Computed values

compound, space group, case, experiment, method, remark, result
Ni₂Pt₆Ta, #12, -, -, r2SCAN, -, cell volume per atom 14.4 Å3/atom
Ba₄Nd₄O₁₅PtZn₃, #186, -, -, HSE06, 4f levels left out, calculated minimum direct band gap 4.28 eV; calculated Eg (with SOC) 4.09 eV; calculated minimum direct band gap with spin-orbit coupling 4.14 eV
Ru, #166, -, -, r2SCAN, -, density of electronic states g(E) within roughly 0.2 eV on either side of the Fermi level 0.837 states/eV per atom; ⟨vF⟩ 5.614 10⁵ m/s
amorphous Si4O5N2, -, Cu on Si's site, -, HSE06, this method failed its lab check in oxides; a learned potential made the glass; HSE06 spreads holes too much in silica; the carrier often lies away from the defect, "σ[ε(0/-1)] over sites, level referenced to the VBM 0.35 eV"
Au₄NiZn₃, #123, -, -, r2SCAN, -, heat of formation -0.14 eV/atom
Ba₂OSe, #31, -, -, r2SCAN+rVV10, -, electron band mass 0.49 m_e
CuKS, #63, -, -, MACE-MPA-0 (machine-learned potential), -, Voigt–Reuss–Hill shear modulus 22.37 GPa; polycrystalline Young's modulus (Hill) 55.69 GPa; VRH Poisson's ratio 0.245; vL (polycrystal) 4.465 km/s; shear sound speed (polycrystalline) 2.596 km/s; Debye temperature from elastic wave velocities 303.9 K
LaMgB3O7, Cmme, -, -, r2SCAN, without LO-TO splitting, highest-frequency Γ mode without LO–TO splitting 1192 1/cm
Rb3Fe2S4, Pnma, -, -, r2SCAN+rVV10, -, Rb-projected ⟨ωph⟩ 78 1/cm; Fe-projected ⟨ωph⟩ 193 1/cm; S-projected ⟨ωph⟩ 216 1/cm
"chalcopyrite MgGeAs₂ (100)/cubic GaAs (100) interface, fit 2", -, -, -, HSE06, not checked against measurements, valence band offset Ev(MgGeAs₂) − Ev(GaAs) -0.29 eV; conduction band offset Ec(MgGeAs₂) − Ec(GaAs) -0.10 eV
AlBaHSi, #156, -, -, r2SCAN, -, E_nonpolar − E_polar 104 meV atom⁻¹
ordered Mg₀.₅Zn₀.₅Te, #31, -, -, HSE06, -, calculated minimum direct energy gap 2.651 eV
Ca2ScGaTe5, Cmc21, "(100) surface, ending in Ca2ScGaTe5 over Ca2ScGaTe5, from the bulk band edges", -, r2SCAN+rVV10, -, surface IP 4.99 eV
CrCu₂Pt₃, #65, -, -, r2SCAN, -, net magnetic moment μ 0.00 μB/atom
Na₄P₄SiSr₂ (010) surface, #9, -, -, r2SCAN, -, surface IP 2.51 eV
Al₃CoSi₂Y₃, #189, -, -, rVV10, -, incompressibility 95 GPa
GaPt, #62, -, -, r2SCAN, -, volume-normalized absorption cross section of a small nanosphere in water (400–700 nm) 14 μm²/μm³; volume-normalized absorption cross section of a small nanosphere in water (700–1350 nm) 7.4 μm²/μm³
As₂CaCu₂Mg, #164, -, -, r2SCAN, -, net magnetic moment μ 0.00 μB/atom
GeMgRb₂Te₄, #121, -, -, r2SCAN, doubtful, static relative permittivity 8.5
orthopyroxene-type GeMnO₃, -, -, -, RPBE, in its own antiferromagnetic order, net magnetic moment μ 0.00 μB/atom
Ba₂BrInO₃, #129, -, -, r2SCAN, -, incompressibility 56 GPa
ordered ZnSe₀.₂₅Te₀.₇₅, #160, -, -, LDA, -, lowest ω_opt(Γ) (< 0 if imaginary) 35.83 1/cm
zinc-blende AsGa, #216, Ge substituting for Ga (Ge_Ga), "AsGa (F-43m): defect level below the conduction band = 6.1 meV (for Ge, donor)", r2SCAN with HSE06 band edges, further charges may be stable, trap depth Ec − Et (+/0) 0.01 eV
AgCo₂Cu, #156, -, -, EAM (force field), -, Voigt–Reuss–Hill shear modulus 42.14 GPa; polycrystalline Young's modulus (Hill) 115.0 GPa; elastic stiffness c11 196.1 GPa; elastic stiffness c12 122.1 GPa; elastic stiffness c13 97.69 GPa; elastic stiffness c33 244.8 GPa
Ag₂BiLaO₂Se₂, #99, -, -, r2SCAN, -, calculated Eg 0.74 eV
NiAs-type SeTi, -, -, volume = 17.06 Å³/atom (diffraction), PBEsol, -, cell volume per atom 16.5 Å3/atom
α-GaN, -, complex formed by a missing Ga atom and C substituting for N (v_Ga–C_N), -, HSE06, C_N–v_Ga(+4) can rearrange into a lower defect; C_N–v_Ga can rearrange into a lower defect, metastable trap level Et − Ev (4+/3+) 0.63 eV; metastable trap depth Ec − Et (4+/3+) 2.57 eV
Hf3RhCo4Ir4, P2/m, on the lattice of Ti3RhCo4Ir4, -, r2SCAN, "doubtful: the cells may be in different spin or electronic states, so their differences needn't come from the stated change", density of electronic states g(E) within roughly 0.4 eV on either side of the Fermi level 0.898 states/eV per atom
Rb₂S₄U, #139, F interstitial (Fᵢ), -, "r2SCAN+rVV10, against HSE06's band edges", -, donor ionization energy 0.75 eV; energy separation between the deepest defect level and the nearest band edge 0.63 eV
NiO₂Sb, #20, -, -, r2SCAN+U, -, single-crystal elastic constant C11 123 GPa; single-crystal elastic constant C12 35.2 GPa; single-crystal elastic constant C13 67.2 GPa; single-crystal elastic constant C22 113 GPa; single-crystal elastic constant C23 43.9 GPa; single-crystal elastic constant C33 147 GPa
Ba4Sr4Cu7CoO24, Cm, -, -, r2SCAN, -, N(EF) 0.52 per eV per atom
AuMg₃Rh₄, #141, 7.5 GPa, -, r2SCAN, -, relative volume change -4.414 %